Simulation summary

NaZn2AlO4 in I-42m by GGA-PBEsol → E_f -2.0 eV/atom
LiNb3O8 in Cm by SCAN+rVV10 → E_f -2.9 eV/atom
ordered Cd0.2Hg0.8Se0.2S0.2Te0.6 in Pm by PET-MAD-S 1.6 (machine-learned potential) → E_f -0.3 eV/atom
La4Pd12Ag in Im-3m by r²SCAN → E_f -0.8 eV/atom
CaLa2CoO6 in P2_1/c by r2SCAN+U → E_f -2.9 eV/atom
ordered Mg0.2Hg0.8S in P6_3mc by r2SCAN+D4 (remark: doubtful: it includes the strain energy of another functional's geometry) → E_f -0.5 eV/atom
BaCuF6 in R-3m by WC (remark: doubtful: it includes the strain energy of another functional's geometry) → E_f -2.3 eV/atom
TaNiPtZn in F-43m by r²SCAN → E_f -0.4 eV/atom
CuAsTe in Pbcn by r²SCAN → E_f -0.1 eV/atom
Bi2CuIrO6 in P-1 by r2SCAN+U → E_f -1.1 eV/atom
Fe2NiGaN in P4/mmm by r²SCAN → E_f -0.2 eV/atom
Heusler Pd2TiSn in Fm-3m by PET-OMATPES (a learned potential that was trained on r2SCAN), at its own relaxed structure and not DFT's → E_f -0.6 eV/atom
Nb3Ru4Al in Cmmm by SOGGA → E_f -0.4 eV/atom
Hf3SiC2 in P6_3/mmc by r²SCAN → E_f -1.0 eV/atom
L12 YPt3 by BEEF-vdW, with its ensemble's spread → E_f -1.0 eV/atom; vs experiment: formation enthalpy -347.6 kJ/mol (direct synthesis calorimetry)
Pt3AuZn2 in P4/mmm by r²SCAN → E_f -0.4 eV/atom
FeRh2In3 in P4/mmm by PET-OMat-S (machine-learned potential) (remark: not the ground state) → E_f -0.2 eV/atom
HgAlSbTe in R3m by PET-OMAD-S+D3(BJ) (machine-learned potential) → E_f -0.1 eV/atom
Pa2CTe2 in C2/m by r²SCAN → E_f -1.0 eV/atom
B2 TiRu in Pm-3m by vdW-DF3-opt2 → E_f -0.8 eV/atom; vs experiment: formation enthalpy -154 kJ/mol (by calorimetry)
LaYSc2Sb2 in Imma by SevenNet-l3i5 (machine-learned potential) → E_f -0.9 eV/atom
claudetite I (As2O3) by vdW-DF3-opt2 → E_f -1.3 eV/atom; vs experiment: formation enthalpy -640.2 kJ/mol (monoclinic, 298 K)
Y4Ti2Nb2O15 in Imm2 by r²SCAN → E_f -3.5 eV/atom
CdBiP in I212121 by r²SCAN → E_f 0.0 eV/atom